Computed values

When MgAgSb (F-43m) is measured, the linear thermal expansion coefficient is 21 10⁻⁶/K (300 to 693 K, high-temperature powder X-ray diffraction). GGA-PBEsol gives half-Heusler MgAgSb a mean linear thermal expansion coefficient at 300 K of 16.20 10⁻⁶/K, a mean Grüneisen parameter at 300 K of 1.846, a heat capacity at constant pressure at 300 K of 74.31 J/(mol K) and an entropy at 298.15 K of 118.17 J/(mol K).
r2SCAN meta-GGA gives AgZr2Al [P4/mmm] a lowest optical phonon at the zone centre (negative if imaginary) of 111.3 cm⁻¹, a mean linear thermal expansion coefficient at 300 K of 10.27 10⁻⁶/K, a mean Grüneisen parameter at 300 K of 1.637, a heat capacity at constant pressure at 300 K of 97.48 J/(mol K) and an entropy at 298.15 K of 137.96 J/(mol K).
r2SCAN meta-GGA predicts that Cu₆AuZn₁₂ [R3̄, #148] has an energy above hull of 49 meV/atom, a cohesive energy of 2.43 eV/atom, a states at Fermi level of 0.23 per eV per atom, an unenhanced Sommerfeld coefficient of 10.3 mJ/(mol K²), a density of 9.06 g/cm³ and a formation energy with spin-orbit coupling of -0.091 eV/atom.
PBEsol+DMFT gives RuWO₅ [Amm2, #38] an electronic heat capacity coefficient γ of 5.775 mJ/(mol K²).
PBEsol+DMFT predicts that Hf4Zr2FeAs2 [Amm2] (-2% uniaxial strain along [010]) has an electronic heat capacity coefficient γ of 23.940 mJ/(mol K²).
PBEsol+DMFT gives Zr₄RuCu [Cmmm, #65] ((100) plane strained biaxially by -0.5%) an electronic heat capacity coefficient γ of 8.436 mJ/(mol K²).
r2SCAN meta-GGA gives La₈RuPd₂C [P2/m, #10] an energy above hull of 93 meV/atom, a cohesive energy of 4.81 eV/atom, a states at Fermi level of 0.90 per eV per atom, an unenhanced Sommerfeld coefficient of 25.4 mJ/(mol K²) and a density of 6.21 g/cm³.
r2SCAN meta-GGA predicts that HfZr₃Sb₄ [P3m1, #156] has an energy above hull of 40 meV/atom, a cohesive energy of 4.93 eV/atom, a states at Fermi level of 0.40 per eV per atom, an unenhanced Sommerfeld coefficient of 7.60 mJ/(mol K²), a density of 7.85 g/cm³ and a formation energy with spin-orbit coupling of -0.735 eV/atom.
r2SCAN meta-GGA predicts that YCu₂Zn₁₀ [Fmmm, #69] has an energy above hull of 29 meV/atom, a cohesive energy of 2.27 eV/atom, a states at Fermi level of 0.31 per eV per atom, an unenhanced Sommerfeld coefficient of 9.4 mJ/(mol K²) and a density of 7.58 g/cm³.
r2SCAN meta-GGA predicts that CrNi₃Rh₄ [Pmma, #51] has an energy above hull of 62 meV/atom, a cohesive energy of 4.92 eV/atom, a states at Fermi level of 1.18 per eV per atom, an unenhanced Sommerfeld coefficient of 22.24 mJ/(mol K²) and a density of 10.53 g/cm³.
PET-OMAD-S (machine-learned potential) gives CaIn₂As₂ [R3̄m, #166] a lowest optical phonon at the zone centre (negative if imaginary) of 54.81 cm⁻¹, a mean linear thermal expansion coefficient at 300 K of 13.42 10⁻⁶/K, a thermal expansion coefficient across the c axis at 300 K of 14.57 10⁻⁶/K, a thermal expansion coefficient along the c axis at 300 K of 11.10 10⁻⁶/K, a mean Grüneisen parameter at 300 K of 1.300 and a heat capacity at constant pressure at 300 K of 121.80 J/(mol K).
r2SCAN meta-GGA predicts that Pt₅Ag₄ [I4/mmm, #139] has an energy above hull of 73 meV/atom, a cohesive energy of 4.43 eV/atom, a states at Fermi level of 0.44 per eV per atom, an unenhanced Sommerfeld coefficient of 9.27 mJ/(mol K²), a density of 16.25 g/cm³ and a formation energy with spin-orbit coupling of 0.015 eV/atom.
r2SCAN meta-GGA gives CeNi₄Cd [F4̄3m, #216] an energy above hull of 0.0 meV/atom, a cohesive energy of 4.25 eV/atom, a states at Fermi level of 0.36 per eV per atom, an unenhanced Sommerfeld coefficient of 5.16 mJ/(mol K²) and a density of 9.41 g/cm³.
r2SCAN meta-GGA gives BaMg₂Si₂ [P4/nmm, #129] an energy above hull of 24 meV/atom, a cohesive energy of 3.34 eV/atom, a states at Fermi level of 0.17 per eV per atom, an unenhanced Sommerfeld coefficient of 2.00 mJ/(mol K²) and a density of 3.34 g/cm³.
r2SCAN meta-GGA gives Zr₂TiAl [P4/mmm, #123] an energy above hull of 29 meV/atom, a cohesive energy of 5.19 eV/atom, a states at Fermi level of 0.76 per eV per atom, an unenhanced Sommerfeld coefficient of 7.12 mJ/(mol K²) and a density of 5.43 g/cm³.
r2SCAN+rVV10 predicts that Cs₂LiVS₄ [Fddd, #70] has a vibrational entropy (50 K) of 56.0 J/(mol K), a vibrational entropy (100 K) of 122.4 J/(mol K), a vibrational entropy (200 K) of 218.4 J/(mol K), a vibrational entropy (298 K) of 285.6 J/(mol K), a vibrational entropy (600 K) of 416.0 J/(mol K) and a vibrational entropy (1000 K) of 516.0 J/(mol K).
r2SCAN+rVV10 predicts that Bi₃InSe₆ [R3m, #160] has a vibrational entropy (50 K) of 81 J/(mol K), a vibrational entropy (100 K) of 196 J/(mol K), a vibrational entropy (200 K) of 349 J/(mol K), a vibrational entropy (298 K) of 445 J/(mol K), a vibrational entropy (600 K) of 617 J/(mol K) and a vibrational entropy (1000 K) of 744 J/(mol K).
r2SCAN+U gives Ca₂VO₄ [I4̄2d, #122] a vibrational entropy (50 K) of 7.7 J/(mol K), a vibrational entropy (100 K) of 32.2 J/(mol K), a vibrational entropy (200 K) of 91.0 J/(mol K), a vibrational entropy (298 K) of 140.0 J/(mol K), a vibrational entropy (600 K) of 246.4 J/(mol K) and a vibrational entropy (1000 K) of 331.1 J/(mol K).
r2SCAN meta-GGA gives PtCu₇Zn₄ [P1̄, #2] an energy above hull of 52 meV/atom, a cohesive energy of 3.37 eV/atom, a states at Fermi level of 0.30 per eV per atom, an unenhanced Sommerfeld coefficient of 8.5 mJ/(mol K²), a density of 9.99 g/cm³ and a formation energy with spin-orbit coupling of -0.129 eV/atom.
r2SCAN meta-GGA gives TaNiIr [C2/m, #12] an energy above hull of 41 meV/atom, a cohesive energy of 7.08 eV/atom, a states at Fermi level of 0.54 per eV per atom, an unenhanced Sommerfeld coefficient of 3.81 mJ/(mol K²), a density of 16.73 g/cm³ and a formation energy with spin-orbit coupling of -0.517 eV/atom.
r2SCAN meta-GGA gives MgGa₂SnN₄ [I4̄2m, #121] a vibrational entropy (50 K) of 6.4 J/(mol K), a vibrational entropy (100 K) of 28.8 J/(mol K), a vibrational entropy (200 K) of 83.2 J/(mol K), a vibrational entropy (298 K) of 132.8 J/(mol K), a vibrational entropy (600 K) of 248.8 J/(mol K) and a vibrational entropy (1000 K) of 344.8 J/(mol K).
r2SCAN+rVV10 predicts that Nd₂BiN [P4/nmm, #129] (remark: 4f levels left out) has an energy above hull of 10 meV/atom, a states at Fermi level of 0.12 per eV per atom, an unenhanced Sommerfeld coefficient of 1.12 mJ/(mol K²), a density of 8.21 g/cm³ and a formation energy with spin-orbit coupling of -1.416 eV/atom.
PET-OMAD-S (machine-learned potential) predicts that LiCu2Si [Fm-3m] has a lowest optical phonon at the zone centre (negative if imaginary) of 130.9 cm⁻¹, a mean linear thermal expansion coefficient at 300 K of 19.83 10⁻⁶/K, a mean Grüneisen parameter at 300 K of 2.036, a heat capacity at constant pressure at 300 K of 90.52 J/(mol K) and an entropy at 298.15 K of 111.12 J/(mol K).
r2SCAN+rVV10 gives amorphous Ge₀.₀₇Te₀.₃₈Se₀.₅₅ (remark: a learned potential made the glass) a vibrational entropy at 300 K of 5.58 k_B per atom and a zero-point energy of 21.7 meV/atom.
r2SCAN meta-GGA gives CoNi₂ [C2/m, #12] an energy above hull of 88 meV/atom, a cohesive energy of 4.61 eV/atom, a states at Fermi level of 1.19 per eV per atom, an unenhanced Sommerfeld coefficient of 8.40 mJ/(mol K²) and a density of 9.12 g/cm³.
r2SCAN meta-GGA gives Ba₂Zn₅Sn₃ [Ibam, #72] an energy above hull of 26 meV/atom, a cohesive energy of 2.54 eV/atom, a states at Fermi level of 0.33 per eV per atom, an unenhanced Sommerfeld coefficient of 7.7 mJ/(mol K²), a density of 6.49 g/cm³ and a formation energy with spin-orbit coupling of -0.424 eV/atom.
r2SCAN, harmonic gives L12 CoNi3 [Pm-3m] a ratio of the lowest phonon gap's upper edge to its lower (1 if there is no gap) by r2SCAN of 1, a zero-point energy by r2SCAN of 38.0 meV per atom and a vibrational entropy at 298 K by r2SCAN of 109.2 J/(mol K).
r2SCAN meta-GGA gives Sc8P3Te3Se [R-3m] an energy above hull of 78 meV/atom, a cohesive energy of 4.91 eV/atom, a states at Fermi level of 0.46 per eV per atom, an unenhanced Sommerfeld coefficient of 16.4 mJ/(mol K²), a density of 4.47 g/cm³ and a formation energy with spin-orbit coupling of -1.461 eV/atom.
PBEsol+DMFT predicts that CrAs₂ [C2/m, #12] has an electronic heat capacity coefficient γ of 4.668 mJ/(mol K²).
r2SCAN meta-GGA gives Gd2SnH2 [I4/mmm] an energy above hull of 0.0 meV/atom, a cohesive energy of 3.98 eV/atom, a states at Fermi level of 0.09 per eV per atom, an unenhanced Sommerfeld coefficient of 1.05 mJ/(mol K²), a density of 8.17 g/cm³ and a formation energy with spin-orbit coupling of -0.793 eV/atom.
r2SCAN meta-GGA predicts that amorphous W₀.₇₄Pt₀.₀₈P₀.₁₈ (remark: a learned potential made the glass) has a vibrational entropy at 300 K of 4.21 k_B per atom and a zero-point energy of 31.6 meV/atom.
r2SCAN meta-GGA predicts that Ni₃In₇ alloyed with Sn at 6 of 14 In positions has a volume change on forming from the elements of -10.4 %, a heat of formation of -0.152 eV/atom and an energy above competing phases of 0.025 eV/atom.